First-principles data

mBEEF gives MnPtNi4 in Cmmm, no. 65 a DOS near EF (about ±0.2 eV) of 0.624 states/eV per atom, a degree of spin polarisation around EF of -41.47 % and a largest single-site spin moment (m_max) of 3.810 Bohr magnetons.
r²SCAN+rVV10 shifted to the HSE06 gap predicts that C9H12O8Zn in P-1, no. 2 has a n(589 nm) at 34° from the a axis of 1.50, an index of refraction at 589 nm for light polarized 25° from the c-axis of 1.85 and an index of refraction at 589 nm along a principal axis tilted 52° from b of 1.86.
r²SCAN gives Ca3Zn2 in P42/mnm, no. 136 a shortest Zn–Zn bond length of 2.74 Å and a Ca–Zn nearest-neighbor distance of 3.13 Å.
r²SCAN gives CuSnVS4 in Imma, no. 74 a K/G of 2.05, a speed of longitudinal sound waves of 5.62 km s⁻¹, a sound velocity vT (shear mode) of 3.05 km s⁻¹, a Debye velocity of 3.41 km s⁻¹, a Debye temperature (ΘD) of 380 K and a minimum phonon thermal conductivity of 0.91 W/(m·K).
vdW-DF2 gives PbAg2Se2 in P-3m1, no. 164 a CBM effective mass of 0.14 m0.
r²SCAN gives Sc4Ni2PdIn in R-3m, no. 166 a size of the Pd NMR quadrupolar coupling CQ of 33.3 MHz, a frequency of the uppermost Pd NQR line of 9.99 MHz, an In-site Vzz of -3.27 ×10²¹ V/m², an EFG asymmetry (In) of 0.00, a size of the In NMR quadrupolar coupling CQ of 61.1 MHz and a frequency of the uppermost In NQR line of 10.2 MHz.
r²SCAN gives HgGaAlSe2S2 in C2, no. 5 a r²SCAN bandgap excluding SOC of 1.83 eV.
HSE06 gives KYSiS4 in P21, no. 4 a theoretical Eg^dir of 3.91 eV and a theoretical band-gap energy (incl. SOC) of 3.87 eV.
r²SCAN gives TiPdGe in P-62m, no. 189 a second-highest principal plasma energy divided by the highest of 0.67, a flat-surface solar absorptance of 46 %, a luminous transmittance in daylight (10 nm film) of 23 %, a localised surface plasmon Q factor (−ε1/ε2) for 633 nm light of 0.00, a power reflection coefficient at 633 nm of 49 % and a reflectance contrast between polarisations at 633 nm of 2 points.
r²SCAN predicts that AgAl11O17 in Ama2, no. 40 has a shear modulus μ of 66.4 GPa, a Young's modulus of 175 GPa, a Poisson's ratio σ of 0.32, a crystallographic density Dx of 3.67 g/cm^3, a bulk modulus of elasticity of 161 GPa and a Ranganathan–Ostoja-Starzewski anisotropy index of 2.4.
MACE-MPA-0 (machine-learned potential) predicts that BaYLiTe3 in P21/m, no. 11 has an atomic volume of 34.3 Å3/atom.
LDA gives YPdP in P63/mmc, no. 194 ((0001)-plane biaxial strain: +2%) (remark: doubtful: the average over energy may be far from the value at the Fermi level itself, and can even change the other way) a DOS near EF (about ±0.2 eV) of 0.355 states/eV per atom.
r²SCAN predicts that Ba5Eu8Zn4O21 in I4/m has an effective hole mass parallel to the ab plane of 34 m0 and a hole effective mass along the c axis of 2.4 m0.
HSE06 gives LaAgSi in P-6m2, no. 187 a theoretical energy gap of 0.00 eV.
PBEsol + SOC gives Nb2SnC MAX phase a phonon energy at which the cumulative resistivity at 77 K reaches 50% of its total of 17 meV.
r²SCAN gives Sb3Ta on amorphous ZrO2 (remark: a learned potential made the glass) a work function of the separated electrode of 4.41 eV and an ideal work of separation with unrelaxed surfaces of 0.378 J m-2.
r²SCAN gives Rb2CN2 in C2/m, no. 12 a net magnetization of 0.00 Bohr magnetons per atom.
PET-OMat-S (machine-learned potential) gives In6AlN7 in R3m, no. 160 a minimum optical phonon frequency ω_min at the Γ point (imaginary modes negative) of 42.82 cm^-1, a lattice thermal conductivity at room temperature, averaged over x, y and z of 44.06 W/(m·K), a phonon thermal conductivity κph in the plane normal to c at room temperature of 48.09 W/(m·K), a lattice thermal conductivity in the c direction at room temperature of 35.99 W/(m·K) and an average lattice thermal conductivity of the isotopically pure crystal at room temperature of 44.37 W/(m·K).
r²SCAN+rVV10 predicts that La8GeSb5 in I-4, no. 82 has a Ge-site Vzz of 4.70 ×10²¹ V/m², an EFG asymmetry (Ge) of 0.00, a size of the Ge NMR quadrupolar coupling CQ of 22.3 MHz and a frequency of the uppermost Ge NQR line of 3.71 MHz.
r²SCAN predicts that YbAl2Si2O8 in P-3c1, no. 165 has an electron occupation of the 5d subshell per ytterbium atom of 0.7, an Yb 5d-band center vs. EF (occupied states) of -8.20 eV, an Yb 4f-band center vs. EF (occupied states) of -0.05 eV, an electron occupation of the 3p subshell per aluminum atom of 0.7 and an Al 3p-band center vs. EF (occupied states) of -8.96 eV.
r²SCAN predicts that Pd6Ga2Sb in P-62m, no. 189 has an elastic tensor component C11 of 211 GPa, an elastic tensor component C12 of 143 GPa, an elastic tensor component C13 of 142 GPa, an elastic tensor component C33 of 130 GPa and an elastic tensor component C44 of 65.6 GPa.
r²SCAN predicts that Sr3Pd2Ga9 in Immm has a width of the photon-energy range with hyperbolic dispersion of 0.00 eV and a mean imaginary part of the interband dielectric function from 800 to 2500 nm of 44.
r²SCAN+rVV10 gives Y4Bi2SbAs in P2/m, no. 10 an elastic tensor component C44 of 56.7 GPa, an elastic tensor component C55 of 56.5 GPa, an elastic tensor component C66 of 42.7 GPa, an elastic tensor component C15 of -19.0 GPa, an elastic tensor component C25 of 19.0 GPa and an elastic tensor component C35 of 0.2 GPa.
r²SCAN+U gives CeCr(BO3)2 in R-3, no. 148 (300 K) a single-grain lattice thermal conductivity κl (a axis, 100 nm grain) of 5.3 W/(m·K), an intragranular κ_lat along the b axis (grain size 100 nm) of 5.3 W/(m·K) and an intragranular κ_lat along the c axis (grain size 100 nm) of 3.1 W/(m·K).
r²SCAN predicts that Cu3TaTeSe2S in Cm, no. 8 has an energy above hull (E_hull) of 0.0 meV per atom, a cohesive energy Ec of 4.30 eV atom⁻¹, a crystallographic density Dx of 6.18 g/cm^3 and a SOC-corrected formation energy of -0.561 eV atom⁻¹.
WC predicts that Cd2SnZn2Te5 in P1, no. 1 (ordered, space group Cm, 37% unlike pairs) (remark: doubtful: the cells may differ in a second way, such as a distortion that only some of them made, so their differences needn't come from the stated change) has a theoretical energy gap of 1.03 eV.
HSE06 gives fergusonite LaNbO4 a theoretical Eg^dir of 5.44 eV and a theoretical band-gap energy (incl. SOC) of 5.37 eV. Experimentally, LaNbO4 (C2/c) has a band gap of 4.35 eV (monoclinic fergusonite, powder, UV-vis diffuse reflectance).
r²SCAN+rVV10 predicts that Fr2CuAsBr6 in Fm-3m, no. 225 has an energy above hull (E_hull) of 28 meV per atom, a crystallographic density Dx of 5.82 g/cm^3 and a SOC-corrected formation energy of -1.095 eV atom⁻¹.
r²SCAN predicts that Mo6Fe7 μ phase has a bulk resistivity times mean free path along the axis where the product is largest of 25.0 ×10⁻¹⁶ Ω m².
r²SCAN gives Y3CuAg2 in P4/mmm, no. 123 a g(EF) of 0.55 per eV per atom.
BEEF-vdW gives the BeZn2SeTe2 (11-20) surface in P3m1, no. 156 (thickness t = 4.1 Å) a surface ionisation energy of 5.90 eV.
r²SCAN with HSE06 band edges gives a missing aluminum atom (V_{Al}) in Ag2Al2TeS3 in C2, no. 5 a number of unpaired spins in charge state +3 of 0.00, a number of unpaired spins in charge state +2 of 1, a number of unpaired spins in charge state +1 of 0.00, a number of unpaired spins in charge state 0 of 1, a number of unpaired spins in charge state -1 of 2 and a number of unpaired spins in charge state -2 of 1.